monoclinic Li₃FeVO₅ (space group #8) / r²SCAN / E_f: -2.25 eV/atom
rhombohedral Ba₂TiPoO₆ (space group #148) / a calculation of effective masses (r2SCAN on HSE06's structure, without spin-orbit coupling) / ⟨mh*⟩ (r²SCAN): 0.42 m₀ / m*_DOS,e: 4.24 m₀ / electron effective mass in the lightest direction: 1.92 m₀ / heaviest principal electron mass: 1.96 m₀ / interband spacing to the next-higher band at the electron band edge: 0.10 eV / valence-band DOS effective mass: 1.02 m₀
rhombohedral Mg₂Pd₅CdBi₂ (space group #160) / r²SCAN / calculated band gap Eg: 0.00 eV
gamma-TiCu (space group P4/nmm), -2.4% biaxial strain in the (110) plane / EAM (force field) / cell volume per atom: 14.4 Å³ per atom; vs experimental value: unstrained TiCu (P4/nmm): volume = 14.22 Å³/atom (diffraction)
rhombohedral sodium tantalum oxide (space group #148) / evGW0 from r2SCAN / evGW0 direct band gap: 7.59 eV; vs experimental value: NaTaO3 (orthorhombic perovskite, Pnma): band gap = 4.0 eV
strained Ir/Co₂/Os₁/Ag₂ heterostructure (ε = +0.5%) / spin-polarised PBEsol / work function: 4.76 eV / W_sep of the cap: 6.26 J/m^2
Pb2BrCl3 (space group R3m) / r²SCAN / cell volume per atom: 30.0 Å³ per atom
B2 MgY (space group Pm-3m), +1.6% uniaxial strain along [110] / CHGNet 0.3.0 (machine-learned potential) / lowest zone-centre optic mode frequency (negative when imaginary): 150.4 cm^-1